Calculations on a Na₂HgO₂(110)/InP(110) stack with r²SCAN+rVV10 yield a work of separation (WoS) of 0.563 J/m2, a shortest interatomic distance across the interface of 2.20 Å and an interface dipole of -2.32 eV.

When As2Te3 (P21/c) is measured, the band gap is 1.0 eV. Calculations on As2Te3 [P21/c] with hybrid DFT (HSE06) yield a calculated Eg of 1.2 eV.

With r²SCAN+rVV10 and r²SCAN, we obtain for BaSr3S4 [Cmmm] a hole–LO-phonon Fröhlich coupling αh of 2.59, a hole polaron binding energy of 93 meV, a hole polaron effective mass of 1.5 m₀ and an average LO phonon energy of 35 meV.

In the lab, undoped Ag2MnS4Sn (monoclinic) shows a band gap of 2.0 eV. Calculations on substitutional Al on the Sn site (Al_Sn) in Ag₂MnS₄Sn [I4̄] (1 of 4 replaced) with optPBE-vdW yield a calculated width of the largest electronic gap close to EF of 0.738 eV and a calculated E_LUMO − E_HOMO of 0.000 eV.

With DFT (r2SCAN), we obtain for Rb2Al2SnSi [P4mm] a Vzz at the Si nucleus of -2.00 ×10²¹ V/m² and an EFG asymmetry parameter η at the Si site of 0.00.

Calculations on Pt₂Zn₁₃ [P1̄] with DFT (r2SCAN) yield an elastic constant C11 of 201 GPa, an elastic constant C12 of 55.7 GPa, an elastic constant C13 of 54.6 GPa, an elastic constant C22 of 137 GPa, an elastic constant C23 of 62.3 GPa and an elastic constant C33 of 190 GPa.

In the lab, AgGaS2 (I-42d) shows a volume of 21.15 Å³/atom (diffraction). Calculations on chalcopyrite AgGaS₂ [I4̄2d] with BEEF-vdW yield a V/N of 23 A^3/atom.

With r²SCAN+rVV10, we obtain for TlSeO2F [P21/m] an average Bader volume per Tl atom of 29.6 Å^3, an average Bader volume per Se atom of 15.0 Å^3, an average Bader volume per O atom of 16.6 Å^3 and an average Bader volume per F atom of 15.7 Å^3.

With r²SCAN+rVV10, we obtain for WTeSe [P-6m2] (at 300 K) a third-order force as a percentage of the second-order force for classical thermal displacements of 13, a four-phonon share of heat-carrying phonon scattering in per cent of 4 and a percentage of lattice thermal conductivity from wave-like tunnelling of 0.00.

With hybrid DFT (HSE06), we obtain for the Mg–Mg complex (Mg_Si–Mg_Si) in beta-N₄Si₃ (remark: Mg_Si–Mg_Si(-4) may not be converged) a spin magnetic moment in the -4 charge state of 0 Bohr magnetons.

With MACE-MPA-0 (machine-learned potential), we obtain for LaPtSb [P6₃mc] a K0 of 84 GPa.

With DFT (r2SCAN), we obtain for Ag₂Ba₃Sr₃Zn [Amm2] a Vzz at the Ag nucleus of -3.72 ×10²¹ V/m², an EFG asymmetry parameter η at the Ag site of 0.22, a Vzz at the Zn nucleus of 0.58 ×10²¹ V/m², an EFG asymmetry parameter η at the Zn site of 0.30, a Zn quadrupolar coupling magnitude of 1.72 MHz and a max. NQR freq. (Zn) of 0.508 MHz.

Calculations on MnFe2Pd [I4/mmm] with DFT-PBEsol (remark: not the ground state) yield a lowest Γ-point phonon frequency excluding acoustic modes (imaginary reported as negative) of 155.9 cm^-1.

Calculations on AlC₂O₆Tl [R3̄] with DFT (r2SCAN) yield an E above hull of 0.0 meV atom⁻¹, an E_coh of 5.65 eV atom⁻¹, a theoretical density of 4.81 g/cc and a SOC-corrected formation energy of -1.836 eV atom⁻¹.

Calculations on the MnSe₄Zn₃(110) surface [I4̄2m] (terminated by Zn₂Se₂ over ZnMnSe₂, from the bulk band edges) with DFT (r2SCAN) yield a surface electron affinity χ of 4.0 eV.

Calculations on ordered YP₀.₂₅Sb₀.₇₅ [Cmmm] with DFT-PBEsol yield a formation enthalpy of -1.3 eV atom⁻¹.

With DFT (r2SCAN), we obtain for MnRh₂Se₄ [Fd3̄m] (for T = 300 K) a lattice component of thermal conductivity (κl) of 15 W/m-K, a lattice contribution to thermal conductivity in the isotopically pure limit of 15 W/m-K, a phonon thermal conductivity for a grain size of 100 nm of 6.7 W/m-K, a thermal diffusivity of the lattice of 8.0 mm²/s, a volumetric specific heat at constant volume of 1.87 MJ/(m³ K) and an anharmonic linewidth/frequency (heat-capacity-weighted, %) of 0.37.

Calculations on a neutral As vacancy (V_As) in AsSY [Pnma] (As-rich conditions) with DFT (r2SCAN) yield a defect formation energy (no ionic relaxation) of 1.40 eV and a change in net magnetic moment of 0.0 Bohr magnetons.

With PET-OMat-S (machine-learned potential), we obtain for Mo3Co4Sn2 [P-3m1] a formation enthalpy of 0.2 eV atom⁻¹.

With DFT (r2SCAN), we obtain for the (001) surface of V4AgS8 [I-4m2] (9.6 Å film) a net magnetization of 0.4 μB per atom.

Calculations on CoMn4FeN4 [Cmmm] with DFT (r2SCAN) yield a ferromagnetic stabilization energy at fixed geometry of -197.0 meV per magnetic atom, a change in the magnetic energy difference (antiparallel minus parallel) per 1% volume increase of -8.32 meV per magnetic atom and a ratio of local moment magnitudes in the ferromagnetic state to those in the antiferromagnetic state of 0.93.

With DFT (r2SCAN), we obtain for Sc2ZrN3 [Immm] a Sc 3d orbital occupancy per atom of 1.5, a mean energy of the filled scandium 3d states measured from the Fermi level of -4.01 eV, a Zr 4d orbital occupancy per atom of 2.3, a mean energy of the filled zirconium 4d states measured from the Fermi level of -4.47 eV, a N 2p orbital occupancy per atom of 4.2 and a mean energy of the filled nitrogen 2p states measured from the Fermi level of -4.44 eV.

With r²SCAN+rVV10, we obtain for Ni2CoS6 [C2/m] a real part of the dielectric constant at a wavelength of 633 nm of 3.3 and an imaginary part of the dielectric function at 633 nm of 18.

Calculations on ZrRuIrGa [F-43m] with DFT (r2SCAN) (remark: without LO-TO splitting) yield a highest Γ-point phonon frequency of 224 cm^-1.